Calculated properties

Q: What does DFT-r2SCAN give for Sr21In8Pb7 (Fm-3m)?
A: The mean Bader basin volume (Sr) is 24.6 Å³, the mean Bader basin volume (In) is 46.7 Å³ and the mean Bader basin volume (Pb) is 66.3 Å³.

Q: What does r²SCAN + spin-orbit coupling give for Cu2TiS3 (copper titanium sulfide) (No. 12) (remark: The undoped crystal's own electrons and holes change the coefficient by 10 μV/K or more up to 10¹⁹ per cm³ at 600 K and up to 10²⁰ at 900 K, and the second set's often at heavier doping and lower temperature too. Those values hang on the gap, and on giving electrons and holes the same relaxation time. r2SCAN usually makes a gap too narrow)?
A: The undoped Seebeck coefficient (300 K) is 178 μV/K.

Task: estimate the MACE-MPA-0+D3(BJ) (machine-learned potential) result for cubic SeZn (pressure: 1 GPa).
Answer: volume 22.5 Å³ per atom
Measurements on SeZn (F-43m) at ambient pressure find a volume of 22.76 Å³/atom (diffraction).

Q: What does DFT-r2SCAN give for BaCl6RbSb (No. 149)?
A: The energy of formation is -1.90 eV per atom.

Q: What does DFT-r2SCAN give for Na2HgPdF8 (sodium mercury palladium fluoride) (No. 10)?
A: The distance to the next valence band is 0.36 eV.

Task: estimate the DFT-r2SCAN result for Ag2GeS3 (Cc).
Answer: elastic constant (C11) 69.3 GPa, elastic constant (C12) 44.8 GPa, elastic constant (C13) 39.8 GPa, elastic constant (C22) 97.4 GPa, elastic constant (C23) 45.6 GPa and elastic constant (C33) 83.9 GPa

Task: estimate the r²SCAN+rVV10 result for RbAlThSe4 (P21/m).
Answer: energy above hull 32 meV/atom, cohesive energy 4.72 eV/atom, density 5.29 g/cm³ and formation energy with spin-orbit coupling -1.614 eV/atom

Q: What does DFT-r2SCAN give for Ca3Al2P4 (calcium aluminum phosphide) (No. 58)?
A: The volume is 22.3 Å³ per atom.

Task: estimate the DFT-r2SCAN result for Ce2Ru2Pb intermetallic (No. 65).
Answer: field gradient Vzz (Ru) -16.1 ×10²¹ V/m², field gradient's asymmetry (Ru) 0.32, quadrupole coupling size (Ru) 179 MHz, highest NQR line (Ru) 52.5 MHz, field gradient Vzz (Pb) -48.9 ×10²¹ V/m² and field gradient's asymmetry (Pb) 0.07

Task: estimate the DFT-r2SCAN result for Ca3AuO (calcium gold oxide) (No. 221).
Answer: reflectance (450 nm) 19 %, reflectance (550 nm) 11 %, reflectance (633 nm) 62 % and reflectance (650 nm) 68 %

Task: estimate the DFT-r2SCAN result for MnInAl2 intermetallic (No. 129).
Answer: volume 17.6 Å³ per atom

Q: What does DFT-PBEsol give for Ca4Sn2Te7Se (Pm)?
A: The volume is 30.9 Å³ per atom.

Task: estimate the optB88-vdW result for Hf5Ga3 intermetallic (No. 193) (-0.8% (0001) biaxial strain).
Answer: computed band gap 0.00 eV

Task: estimate the DFT-r2SCAN result for a neutral Zr monovacancy (VZr) in Ca2ZrO4 (calcium zirconium oxide) (No. 55) (Zr-rich conditions).
Answer: defect formation energy 16.08 eV

Q: What does r²SCAN+rVV10 give for a film of cubic BP(110) on tetragonal LaOF(100)?
A: The work of separation is 0.334 J/m², the shortest distance across is 3.16 Å and the interface dipole is 0.467 eV.

Task: estimate the r²SCAN with HSE06 band edges result for a N interstitial (N_i) in β-Ge3N4 (No. 176) (remark: further charges may be stable).
Answer: transition level above valence band (-1/-3) 2.89 eV

Q: What does DFT-r2SCAN give for Ti2GeH (I4/mcm)?
A: The density is 5.63 g/cm³, the energy above competing phases is -13 meV/atom, the cohesive energy is 4.59 eV/atom and the states at Fermi level is 0.45 per eV per atom.

Q: What does r²SCAN+DMFT at 600 K with a fixed double counting give for Li6Ni2CuN3 (lithium nickel copper nitride) (No. 162)?
A: The magnetic ions' share of the states at the poorer edge of the gap by DMFT, taken as 0 if there is no gap or a wide band sets it is 0.00 %.

Q: What does DFT-r2SCAN give for BaAuInGa2 intermetallic (No. 44)?
A: The plasma frequency is 5.23 eV, the rms Fermi velocity is 8.02 ×10⁵ m/s, the resistivity times mean free path is 14.9 ×10⁻¹⁶ Ω m², the lowest plasma frequency is 4.54 eV, the highest plasma frequency is 5.55 eV and the resistivity times mean free path along best axis is 12.7 ×10⁻¹⁶ Ω m².

Q: What does HSE06 + spin-orbit coupling give for MgCd3Te4 (P-43m)?
A: The undoped Seebeck coefficient with scattering by density of states (900 K) is -943 μV/K.

Q: What does SevenNet-0 (machine-learned potential) give for AgCuF6 (silver copper fluoride) (No. 148) (+1.2% (11-20) biaxial strain)?
A: The lowest optical phonon at the zone centre (negative if imaginary) is 49.39 cm⁻¹.

Q: What does DFT-r2SCAN give for Pd3S2 (palladium sulfide) (No. 155)?
A: The resistivity times mean free path along worst axis is 22.6 ×10⁻¹⁶ Ω m².

Task: estimate the DFT-PBEsol result for Al2BGa3P6 (No. 156).
Answer: hole mass (harmonic mean over directions) 0.274 m_e, shear modulus (Hill average) 52.82 GPa, Young's modulus (Hill average) 133.0 GPa, elastic constant C11 163.4 GPa and elastic constant C12 56.90 GPa

Task: estimate the r²SCAN+rVV10 result for ordered CuGa0.75Al0.25Te2 (No. 5).
Answer: volume 26.9 Å³ per atom